First-principles data

DFT-r2SCAN predicts that La4TiNb4O15 [R-3c] has a largest local moment of 0.54 Bohr magnetons, a Js of 0.08 T, a magnitude of the spin polarisation P at the Fermi energy of 45 % and an energy of the lowest non-ferromagnetic order relative to the ferromagnetic state of 6 meV per magnetic atom.

DFT-r2SCAN gives tetragonal CCo2ErZn2 [No. 123] (remark: 4f moments left out) a largest local moment of 0.94 Bohr magnetons, a Js of 0.00 T, a magnitude of the spin polarisation P at the Fermi energy of 0.00 % and an energy of the lowest non-ferromagnetic order relative to the ferromagnetic state of -18 meV per magnetic atom.

r2SCAN+U gives YCo(BO3)2 [C2] a largest local moment of 3.07 Bohr magnetons, a Js of 0.00 T and an energy of the lowest non-ferromagnetic order relative to the ferromagnetic state of -30 meV per magnetic atom.

r2SCAN+U gives tetragonal CoLiMg2Mn2O8 [No. 96] a largest local moment of 2.58 Bohr magnetons, a Js of 0.51 T and an energy of the lowest non-ferromagnetic order relative to the ferromagnetic state of 1 meV per magnetic atom.

r2SCAN+U predicts that monoclinic CrF4 (chromium tetrafluoride) [No. 15] has a largest local moment of 1.55 Bohr magnetons, a Js of 0.00 T and an energy of the lowest non-ferromagnetic order relative to the ferromagnetic state of -3 meV per magnetic atom.

DFT-r2SCAN gives triclinic CuO28Ti4V7 [No. 1] (remark: the magnetic order is undecided) a largest local moment of 1.00 Bohr magnetons, a Js of 0.07 T and an energy of the lowest non-ferromagnetic order relative to the ferromagnetic state of 0.0 meV per magnetic atom.

DFT-r2SCAN predicts that orthorhombic Au3Rh3Sc2 [No. 47] (remark: the magnetic order is undecided) has a largest local moment of 0.14 Bohr magnetons, a magnitude of the spin polarisation P at the Fermi energy of 23 % and an energy of the lowest non-ferromagnetic order relative to the ferromagnetic state of 0.0 meV per magnetic atom.

DFT-r2SCAN predicts that SnV2O6 [P321] has a largest local moment of 0.82 Bohr magnetons, a Js of 0.25 T and an energy of the lowest non-ferromagnetic order relative to the ferromagnetic state of 8 meV per magnetic atom.

r2SCAN+rVV10 predicts that MoZn3In8Sn4Sb15Se [Cm] (remark: the magnetic order is undecided) has a largest local moment of 1.92 Bohr magnetons, a Js of 0.03 T and an energy of the lowest non-ferromagnetic order relative to the ferromagnetic state of 0.0 meV per magnetic atom.

r2SCAN+U gives schafarzikite-type MnO4Sb2 a largest local moment of 4.21 Bohr magnetons, a Js of 0.00 T and an energy of the lowest non-ferromagnetic order relative to the ferromagnetic state of -26 meV per magnetic atom. Measurements on MnO4Sb2 (P42/mbc) find an ordered moment of 4.52 μB (for Mn, neutron powder diffraction).

DFT-r2SCAN predicts that orthorhombic Sc2Se [No. 62] (remark: the magnetic order is undecided) has a largest local moment of 0.09 Bohr magnetons, a Js of 0.05 T, a magnitude of the spin polarisation P at the Fermi energy of 13 % and an energy of the lowest non-ferromagnetic order relative to the ferromagnetic state of 0.0 meV per magnetic atom.

DFT-r2SCAN gives Ti5CuSb2 [I4/mcm] a largest local moment of 0.37 Bohr magnetons, a Js of 0.00 T, a magnitude of the spin polarisation P at the Fermi energy of 0.00 % and an energy of the lowest non-ferromagnetic order relative to the ferromagnetic state of -4 meV per magnetic atom.

DFT-r2SCAN predicts that Ni7As [Fm-3m] has a largest local moment of 0.82 Bohr magnetons, a Js of 0.52 T, a magnitude of the spin polarisation P at the Fermi energy of 49 % and an energy of the lowest non-ferromagnetic order relative to the ferromagnetic state of 28 meV per magnetic atom.

r2SCAN+U predicts that monoclinic NbO5W [No. 12] has a largest local moment of 0.36 Bohr magnetons and an energy of the lowest non-ferromagnetic order relative to the ferromagnetic state of -0.8 meV per magnetic atom.

DFT-r2SCAN predicts that rhombohedral Ca3Mg2Ni13 [No. 166] has a largest local moment of 0.55 Bohr magnetons, a Js of 0.22 T, a magnitude of the spin polarisation P at the Fermi energy of 40 % and an energy of the lowest non-ferromagnetic order relative to the ferromagnetic state of 12 meV per magnetic atom.

DFT-r2SCAN predicts that monoclinic F6HPd [No. 15] (remark: the magnetic order is undecided) has a largest local moment of 0.34 Bohr magnetons, a Js of 0.00 T and an energy of the lowest non-ferromagnetic order relative to the ferromagnetic state of -1 meV per magnetic atom.